According to r²SCAN, ternary skutterudite Ge3Ir2Se3 in R-3 has a bandgap (r2SCAN, SOC not included) of 0.99 eV.
According to r²SCAN, LiHg2Br5 in P1 has a bandgap (r2SCAN, SOC not included) of 2.35 eV.
According to r²SCAN, hexagonal La2O3 in P-3m1 has a bandgap (r2SCAN, SOC not included) of 4.23 eV. Experiment gives it a band gap of 5.5 eV (optical edge).
At the r²SCAN level, MgKRbCl₄ in I4mm, tetragonal shows a bandgap (r2SCAN, SOC not included) of 5.77 eV.